formula & symmetry & case & theory & result & experimental value \\
\hline
Nb3AlC & Pm-3m & - & PBEsol+DMFT & largest lasting magnetic moment of any d shell in the paramagnetic regime 0.213 μB; largest instantaneous d-shell moment m_inst 1.733 μB; quasiparticle mass enhancement 1/Z 1.143 & - \\
Ti9Ta4Al11 & Cmmm & - & r2SCAN & Fermi-level DOS projected onto Ti 3d orbitals (per eV per Ti atom) 0.92; Fermi-level DOS projected onto Ta 5d orbitals (per eV per Ta atom) 0.51; Fermi-level DOS projected onto Al 3p orbitals (per eV per Al atom) 0.13 & - \\
intermetallic Ba5AgIn4 & P4/mmm, No. 123 & - & r2SCAN & mean Bader charge on barium atoms 1.12 e; mean Bader charge on silver atoms -1.09 e; mean Bader charge on indium atoms -1.12 e & - \\
potassium copper thorium sulfide (KCuThS3) & Cmcm, No. 63 & - & HSE06 & electronic dielectric constant 4.87; refractive index (RI) 2.21; n_max − n_min 0.429; below-gap reflectance 0.142; electronic polarizability 20.3 Å³ per formula unit & - \\
K2Ag2TeO6 & C2/m, No. 12 & - & r2SCAN & net spin moment 0.00 μB per atom & - \\
intermetallic Y2Sn & Pnma, No. 62 & - & r2SCAN & mass of Mg taken up in step 1 relative to initial sample mass 2.7 % & - \\
strontium aluminum germanide (Sr14Al8Ge3) & R-3, No. 148 & (10-11) surface, terminated by SrAl (out of Sr3Al2) over Al, from the bulk band edges & HSE06 & CBM depth below vacuum 2.66 eV & - \\
L12 TiPd3 & - & biaxially strained by -1% in the (001) plane & rVV10 & cell volume per atom 15.3 Å³/atom & unstrained TiPd3 (Pm-3m): volume = 13.94 Å³/atom (diffraction) \\